## AuCdAs (P3m1)
DFT-HSE06 results
remark: doubtful: it relaxed to a cell whose proportions differ from the given one's by over 8%
c44: -16.29 GPa

## MgInAlTe4 (I-4)
PET-MAD-S 1.6 (machine-learned potential) results
c44: 22.94 GPa
VRH Poisson's ratio: 0.262
v_L (polycrystal): 3.131 km s⁻¹
polycrystalline shear wave velocity: 1.779 km s⁻¹
θ_D^el: 180.6 K

## SrHfAu2Ga2 (P-6m2)
PET-OMat-S (machine-learned potential) results
c44: 25.95 GPa
VRH Poisson's ratio: 0.278
v_L (polycrystal): 3.497 km s⁻¹
polycrystalline shear wave velocity: 1.938 km s⁻¹
θ_D^el: 230.0 K

## germanium(IV) sulfide (I-42d)
optB88-vdW results
remark: doubtful: it relaxed to a cell whose proportions differ from the given one's by over 8%
c44: 31.14 GPa
VRH Poisson's ratio: 0.220
v_L (polycrystal): 3.839 km s⁻¹
polycrystalline shear wave velocity: 2.299 km s⁻¹
θ_D^el: 263.5 K
expt.: GeS2 (amorphous): Debye temperature 170 K (low-temperature limit)

## Ga6AlP5As2 (R3m)
PET-OMat-S (machine-learned potential) results
c44: 40.73 GPa
VRH Poisson's ratio: 0.236
empirical-model Hv: 6.920 GPa
v_L (polycrystal): 5.681 km s⁻¹
polycrystalline shear wave velocity: 3.340 km s⁻¹
θ_D^el: 395.4 K

## CaCu2In (P4/mmm)
PET-OMAD-S (machine-learned potential) results
c44: 24.11 GPa
VRH Poisson's ratio: 0.325
v_L (polycrystal): 3.812 km s⁻¹
polycrystalline shear wave velocity: 1.942 km s⁻¹
θ_D^el: 244.8 K

## Ni6GeAs (P4/mmm)
PET-OMat-S (machine-learned potential) results
c44: 88.02 GPa
VRH Poisson's ratio: 0.313
v_L (polycrystal): 5.611 km s⁻¹
polycrystalline shear wave velocity: 2.927 km s⁻¹
θ_D^el: 432.9 K

## In2B2Al3P7 (R3m)
PET-OMat-S+D3(BJ) (machine-learned potential) results
c44: 39.58 GPa
VRH Poisson's ratio: 0.296
empirical-model Hv: 6.501 GPa
v_L (polycrystal): 6.595 km s⁻¹
polycrystalline shear wave velocity: 3.550 km s⁻¹
θ_D^el: 441.7 K

## MgMnNi2N (P4/mmm)
SevenNet-0 (machine-learned potential) results
c44: 27.17 GPa
VRH Poisson's ratio: 0.385
v_L (polycrystal): 5.489 km s⁻¹
polycrystalline shear wave velocity: 2.372 km s⁻¹
θ_D^el: 354.5 K

## LaRh2Zn3 (P6/mmm)
PET-MAD-S 1.6 (machine-learned potential) results
c44: 59.20 GPa
VRH Poisson's ratio: 0.355
v_L (polycrystal): 4.158 km s⁻¹
polycrystalline shear wave velocity: 1.972 km s⁻¹
θ_D^el: 255.1 K

## CdBe3S3Te (R3m)
PET-OMat-S (machine-learned potential) results
c44: 31.15 GPa
VRH Poisson's ratio: 0.276
v_L (polycrystal): 5.361 km s⁻¹
polycrystalline shear wave velocity: 2.982 km s⁻¹
θ_D^el: 369.6 K

## hexagonal tungsten silicide (P6222)
DFT-PBEsol results
c44: 145.2 GPa
VRH Poisson's ratio: 0.226
v_L (polycrystal): 6.688 km s⁻¹
polycrystalline shear wave velocity: 3.979 km s⁻¹
θ_D^el: 552.7 K
expt.: WSi2 (I4/mmm): Poisson's ratio 0.15 (single crystal, ultrasonic pulse echo at room temperature), Debye temperature 625 K (single crystal, from elastic constants, from pulse-echo elastic constants at room temperature)

## Ti2Ni3 (I4/mmm)
EAM (force field) results
remark: doubtful: it relaxed to a cell whose proportions differ from the given one's by over 8%
c44: 89.53 GPa
highest Γ-point phonon frequency of the simulation cell: 279.2 cm^-1
VRH Poisson's ratio: 0.358

## Sc2Cu (I4/mmm)
PET-OMat-S (machine-learned potential) results
c44: 45.37 GPa
VRH Poisson's ratio: 0.295
v_L (polycrystal): 5.000 km s⁻¹
polycrystalline shear wave velocity: 2.695 km s⁻¹
θ_D^el: 330.6 K

## zinc silicon nitride (R3m)
PET-MAD-S 1.6 (machine-learned potential) results
c44: 83.46 GPa
VRH Poisson's ratio: 0.274
v_L (polycrystal): 8.120 km s⁻¹
polycrystalline shear wave velocity: 4.530 km s⁻¹
θ_D^el: 687.1 K